First-principles data

LaOBr (No. 129), r2SCAN-optimized structure / r2SCAN with independent particles and HSE06's gap, where absorption reaches 1 per μm / computed optical gap: 5.95 eV; vs expt.: band gap = 5.35 eV (powder, diffuse reflectance)
zinc indium tin selenide Zn3InSnSe2 (No. 166) / PET-OMat-S (machine-learned potential) / lowest optical phonon at the zone centre (negative if imaginary): -43.00 cm⁻¹
strontium uranium vanadium oxide SrUVO6 (No. 149) / HSE06 hybrid DFT / sizes of the largest moments within atomic spheres (V): 0.79 μB
lanthanum magnesium antimonide LaMgSb2 (No. 129) / r2SCAN+rVV10 / states at the Fermi level: 0.35 per eV per atom
MAX-phase Ti2GaN (0001) deposited on cubic zirconium carbide (100) / r2SCAN+rVV10 / work of separation: 3.65 J/m² / shortest distance across: 2.17 Å / contact potential: 0.759 eV
Gd3Al5O12 garnet / HSE06 hybrid DFT / computed band gap: 5.99 eV; vs expt.: optical gap = 5.87 eV (garnet, UV/vis absorption)
lead cadmium tin telluride Pb2CdSnTe4 (No. 166) / r2SCAN meta-GGA / volume: 32.4 Å³/atom
tungsten nickel boride W2NiB2 (No. 127) / r2SCAN meta-GGA / volume: 10.3 Å³/atom
niobium iron nitride Nb4Fe2N (No. 227), (110) slab, top layer a half layer of Fe, then Nb3Fe2N / r2SCAN meta-GGA / work function: 4.02 eV
MnGeF6 (No. 148) / r2SCAN+U / hole mass (in the ab plane): 6.8 m_e / hole mass (along c): 3.8 m_e
YPd3 deposited on InGaP2 (001) / r2SCAN meta-GGA / interface energy: -0.09 J/m²
SrScAu (P4/nmm) / r2SCAN meta-GGA / log moment slope with log volume: -1.03 / hydrostatic bulk modulus: 44.1 GPa
PtSeS on PtSeTe / r2SCAN+rVV10 with HSE06 band edges (remark: this method failed a lab check: barrier for holes) / hole barrier from the lower sheet into the upper: 1.53 eV
Ca2MgMn2O8·2H2O (No. 2) / HSE06 hybrid DFT / sizes of the largest moments within atomic spheres (Mn): 1.56 μB
Al2SbAs (No. 122), C-on-Sb substitution (C_Sb), at the chemical potential limit most favorable to the defect / r2SCAN+rVV10 with HSE06 band edges / formation energy with Fermi level at valence band top (charge 0): 2.42 eV / formation energy with Fermi level at valence band top (charge -1): 2.46 eV
calcium yttrium magnesium selenide Ca3Y3MgSe8 (No. 166) / r2SCAN+rVV10 / elastic constant (C11): 111 GPa / elastic constant (C12): 32.0 GPa / elastic constant (C13): 39.6 GPa / elastic constant (C33): 92.2 GPa / elastic constant (C44): 47.1 GPa / elastic constant (C14): -15.2 GPa
La4In2S (C2/m) / r2SCAN meta-GGA / electrons per atom (filled shells, In 5p): 2.2 / band centre from the Fermi level (filled shells, In 5p): -1.13 eV / electrons per atom (filled shells, S 3p): 4.4 / band centre from the Fermi level (filled shells, S 3p): -4.44 eV
orthorhombic Ba2SiO4 (No. 62), hole transport / r2SCAN + SOC / Seebeck coefficient at 600 K (doping 1e+18 per cm³): 811 μV/K / Seebeck coefficient at 600 K (doping 1e+19 per cm³): 613 μV/K / Seebeck coefficient at 600 K (doping 1e+20 per cm³): 414 μV/K / Seebeck coefficient at 600 K (doping 1e+21 per cm³): 215 μV/K
Lu4HfTi3O14 (R-3m) / r2SCAN+U / shear modulus: 109 GPa / Young's modulus: 276 GPa
Ge3P5 (No. 12) / HSE06 hybrid DFT / computed band gap: 1.52 eV
InGa4P5 (I-4m2), (100) surface, 7.8 Å film / HSE06 hybrid DFT / computed smallest direct gap: 2.365 eV
Mn3AsPo2 (No. 139) / r2SCAN+rVV10 / computed band gap: 0.52 eV
thallium aluminum fluoride Tl2AlF5 (No. 63), electron transport / HSE06 + SOC / Seebeck coefficient at 300 K (doping 1e+18 per cm³): -491 μV/K / Seebeck coefficient at 300 K (doping 1e+19 per cm³): -297 μV/K / Seebeck coefficient at 300 K (doping 1e+20 per cm³): -129 μV/K / Seebeck coefficient at 300 K (doping 1e+21 per cm³): -35 μV/K
MnBe2 (P63/mmc) / r2SCAN meta-GGA / plasma frequency: 1.71 eV / rms Fermi velocity: 2.33 ×10⁵ m/s / resistivity times mean free path: 43.4 ×10⁻¹⁶ Ω m² / lowest plasma frequency: 1.51 eV / highest plasma frequency: 1.80 eV / resistivity times mean free path along best axis: 41.5 ×10⁻¹⁶ Ω m²